DFT (r2SCAN) gives tetragonal Rh4Co4Si [I4/mmm, No. 139] a volume per atom of 12.5 Å^3/atom.
When W2Cs3Cl9 (P63/mmc) is measured, the volume is 28.83 Å³/atom (diffraction). r²SCAN+U+rVV10 predicts that hexagonal W2Cs3Cl9 [P6_3/mmc, No. 194] has a volume per atom of 29.0 Å^3/atom.
DFT-PBEsol gives Ag2ZnSiSe4 [Pmn21] a volume per atom of 23.4 Å^3/atom.
Experiment gives SnGaSr (P63/mmc) a volume of 27.91 Å³/atom (diffraction). DFT (r2SCAN) gives hexagonal SnGaSr [P6_3/mmc, No. 194] a volume per atom of 28.4 Å^3/atom.
optPBE-vdW gives monoclinic Pt4Hf2Mg2SbAs3 [C2, No. 5] (-1.6% isotropic strain within the (001) plane) a volume per atom of 20.1 Å^3/atom.
r²SCAN+rVV10 gives tetragonal CuFr5PoO2 [P4/mmm, No. 123] a volume per atom of 39.5 Å^3/atom.
PET-OMat-S (machine-learned potential) gives CoNiIn2 [P4/mmm] a volume per atom of 15.5 Å^3/atom.
DFT (r2SCAN) gives hexagonal ZnAuSc [P-62m, No. 189] a volume per atom of 18.1 Å^3/atom.
DFT-PBEsol gives orthorhombic GaCuRhCa2 [Imm2, No. 44] (pressurized to 2 GPa) a volume per atom of 19.4 Å^3/atom.
vdW-DF-C09 gives tetragonal Ga2AgAsSe2 [I-4m2, No. 119] a volume per atom of 24.6 Å^3/atom.
DFT (r2SCAN) gives monoclinic CrON [C2/m, No. 12] a volume per atom of 8.4 Å^3/atom.
DFT-PBEsol gives tetragonal ZnCu2Mn [P4/mmm, No. 123] a volume per atom of 12.1 Å^3/atom.
r²SCAN+rVV10 gives Ti3RePd2 [P4/mmm] a volume per atom of 15.3 Å^3/atom.
DFT (r2SCAN) predicts that tetragonal ordered Ba0.5Ca1.5Zn [P4mm, No. 99] has a volume per atom of 33.1 Å^3/atom.
PET-OMat-S (machine-learned potential) predicts that Ru4Rh3 [I4/mmm] has a volume per atom of 13.9 Å^3/atom.
DFT (r2SCAN) predicts that a randomly mixed alloy of RuAlSc (Sc content 76.7%) [Pm-3m, No. 221] has a volume per atom of 15.6 Å^3/atom.
DFT (r2SCAN) predicts that trigonal GaSiO3 [P-31m, No. 162] has a volume per atom of 11.5 Å^3/atom.
DFT-PBEsol gives cubic AuSr2As [Fm-3m, No. 225] a volume per atom of 26.5 Å^3/atom.
SevenNet-0 (machine-learned potential) gives tetragonal Mg2Ni3W [P4/mmm, No. 123] (remark: doubtful: it relaxed to a cell whose proportions differ from the given one's by over 8%) a volume per atom of 14.1 Å^3/atom.
r²SCAN+rVV10 gives rhombohedral Sr2As [R-3m, No. 166] a volume per atom of 42.6 Å^3/atom.
r²SCAN+U+rVV10 predicts that monoclinic VSn3O5 [P2_1/c, No. 14] has a volume per atom of 15.4 Å^3/atom.
Experiment gives TiNaSe4 (P21/c) a volume of 23.86 Å³/atom (diffraction). DFT (r2SCAN) predicts that monoclinic TiNaSe4 [P2_1/c, No. 14] has a volume per atom of 24.8 Å^3/atom.
DFT-PBEsol gives tetragonal Ga2V6C [I4/mmm, No. 139] a volume per atom of 12.6 Å^3/atom.
DFT (r2SCAN) predicts that tetragonal ZrCaBa2H2O4 [P4/mbm, No. 127] has a volume per atom of 15.6 Å^3/atom.